DFT results

1L-phosphorene supported on Ag(111)
functional: r²SCAN+rVV10
work of separation without relaxation: 0.863 J/m2
interlayer distance: 2.688 Å
WF of the contact: 4.646 eV
sheet-induced vacuum level shift: -0.050 eV

Sc3Tl2KF12 (R-3m)
functional: r2SCAN
mean K Bader volume: 19.1 Å³
mean Tl Bader volume: 35.4 Å³
mean Sc Bader volume: 8.1 Å³
mean F Bader volume: 16.5 Å³

Al8Fe4Sc (I4/mmm)
functional: r2SCAN
largest atomic magnetic moment: 1.92 Bohr magnetons
spontaneous magnetization: 0.42 T
spin polarization ratio at the Fermi energy (absolute value): 44 %
magnetic energy difference ΔE = E_other − E_FM (lowest-energy other order): 11 meV per magnetic atom
measured: ordered moment = 1.23 μB (single crystal, for Fe, 8 K, single-crystal neutron diffraction)

rhombohedral bismuth iodide, Mg at the Bi position (Mg_{Bi}), reservoirs: phases into which the host would decompose
functional: r²SCAN+rVV10 with HSE06 band edges
remark: further charges may be stable
defect formation energy ΔH_D,q (q = +1, E_F = E_V): 1.48 eV
defect formation energy ΔH_D,q (q = 0, E_F = E_V): 1.27 eV
defect formation energy ΔH_D,q (q = -1, E_F = E_V): 2.01 eV

Ti2Cs3Cl9 (P6_3/mmc)
functional: r²SCAN+U+rVV10
convex hull distance ΔE_hull: 0.0 meV per atom
calculated density: 3.35 g/cm³

AuPt5Mg6 (Cmmm)
functional: r2SCAN
Re ε_r at 633 nm wavelength: -8.4
imaginary permittivity ε″ at 633 nm: 17

Nb4Ba3O12 (Im-3m), temperature: 300
functional: Boltzmann equation in PBEsol
mean frequency-normalised phonon broadening at 300 K from Boltzmann transport with the PBEsol functional: 1.66 %
fraction of lattice thermal conductivity due to wave-like tunneling at 300 K from the Boltzmann transport equation with PBEsol: 7.15 %

W3HfSe7Te (P3m1)
functional: r²SCAN+D3(BJ)
lowest optical phonon frequency at Γ (imaginary shown as negative): 13.74 cm⁻¹

Ni2Si on ZnS(110)
functional: r²SCAN with HSE06 band edges
remark: this method failed a lab check: a barrier's change between two contacts on one III–V crystal; this method failed a lab check: a barrier's change between two nitrides or other such compounds on Si or Ge
electron barrier height: 1.27 eV
hole barrier height: 2.09 eV

GaFeNaH6 (P312)
functional: HSE06
calculated band-gap energy: 3.44 eV

In2Pt6B (Fm-3m)
functional: r2SCAN
Fermi-level density of states: 0.50 per eV per atom

LaHfCu (P4/nmm)
functional: r2SCAN
C_abs/V of a small sphere in water (400–700 nm): 17 μm²/μm³
C_abs/V of a small sphere in water (700–1350 nm): 4.9 μm²/μm³

Ni2Al3 (P63/mmc)
functional: MS2
enthalpy of formation: -0.29 eV/atom
measured: Ni2Al3 (hexagonal, P-3m1): formation enthalpy = -282.4 kJ/mol (298 K)

Mn2GeSe4 (I-42m)
functional: r²SCAN+rVV10
enthalpy of formation: -0.64 eV/atom

LaAl0.25In0.75O3/YInO3 heterojunction, strained to Ba0.5Sr0.5TiO3 (001)
functional: a dielectric-dependent hybrid+SOC
remark: this method failed a lab check: barrier for electrons
conduction-band offset (YInO3 minus LaAl0.25In0.75O3): -0.628 eV

Sr4CuAuBi2 (P4/nmm), 2 + 2 superlattice
functional: PET-MAD-S 1.6+D3(BJ) (machine-learned potential)
cell volume per atom: 30.8 Å3/atom

amorphous Ta2O5-Lu2O3-HfO2 (molar ratio 37.3:21.4:41.3)
functional: r²SCAN+rVV10
remark: a learned potential made the glass
mass density (ρ): 8.61 g/cm³

(1 1 2) AgNd5Se8 surface (I-4)
functional: r²SCAN+rVV10
surface energy γ: 0.78 J/m2

chalcopyrite copper indium disulfide (I-42d), at 4.5 GPa
functional: HSE06
lattice constant a: 5.422 Å
lattice parameter c: 10.98 Å
calculated density: 4.988 g/cm³
mean nearest-neighbour distance: 2.322 Å
min. S–1NN distance: 2.283 Å
d_max from S to its first coordination shell: 2.439 Å
measured: CuInS2 (chalcopyrite, I-42d) at ambient pressure: a = 5.514 Å, density = 4.71 g/cm³

cation-ordered rock-salt trilithium niobate, O monovacancy (V_{O}), 24g site at (0.12, 0.12, 0.64)
functional: r²SCAN with HSE06 band edges
remark: further charges may be stable
emission linewidth at 300 K for hole capture by the +1 charge state: 0.73 eV

ScLaBaO4 (I4mm)
functional: r²SCAN shifted to the HSE06 gap
n_∞: 2.03
ε_∞: 4.13
refractive index n (λ = 589 nm): 2.07
zero-frequency electronic birefringence Δn(0): 0.051
Δn at 589 nm: 0.053
constringence: 36

MnCrYbP2 (I-4m2)
functional: r2SCAN
bare Drude plasma energy: 2.02 eV
lowest plasmon energy ħω_pl: 18.09 eV
solar absorptance of an opaque sample: 54 %
T_lum (film thickness 10 nm): 32 %
hyperbolic bandwidth: 0.00 eV
average interband ε₂ between 800 and 2500 nm: 22

InCoRh2 (I4/mmm)
functional: AM05
net magnetic moment μ: 0.65 Bohr magnetons per atom

VGa2FeO6 (C2/c)
functional: r²SCAN+U
average Bader charge of Fe: 1.50 e
average Bader charge of Ga: 1.94 e
average Bader charge of V: 2.25 e
average Bader charge of O: -1.27 e

Sn3Ti2C5 (P3m1)
functional: PET-MAD-S 1.6 (machine-learned potential)
G_VRH: 72.01 GPa
Hill-averaged Young's modulus: 184.6 GPa
second-order elastic constant C11: 264.0 GPa
second-order elastic constant C12: 109.2 GPa
second-order elastic constant C13: 93.31 GPa
second-order elastic constant C33: 178.1 GPa

VFeF6 (R-3)
functional: r²SCAN+U
bulk-to-shear modulus ratio: 0.79
longitudinal wave speed c_L: 4.71 km/s
shear-wave speed c_s: 3.24 km/s
average acoustic velocity: 3.52 km/s
Debye temperature θ_D: 452 K
minimum phonon thermal conductivity: 1.2 W/m-K

Zn3AuCu (Cmcm)
functional: r2SCAN
Re ε_r at 633 nm wavelength: -18
imaginary permittivity ε″ at 633 nm: 17

ordered Sr1.5Ca0.5SnO4 (Pm)
functional: HSE06
electron band mass: 0.37 m₀

InPd2Ti2 (P4/mbm)
functional: PBEsol
cell volume per atom: 16.6 Å3/atom

YGdPBr2 (P3m1)
functional: r²SCAN+rVV10
Fermi-level density of states: 0.24 per eV per atom

Pt3Au5 (Cmmm)
functional: r2SCAN
modulus of rigidity (G): 29.8 GPa
Young's modulus: 84.9 GPa
ν: 0.43
calculated density: 19.6 g/cm³
bulk modulus B: 193 GPa
universal anisotropy index A^U: 1.1

amorphous Al2O3/crystalline Hf3MoN4 interface, with 4.5 interfacial O atoms per nm²
functional: r²SCAN with HSE06 band edges
remark: a learned potential made the glass; doubtful
hole barrier height: 3.664 eV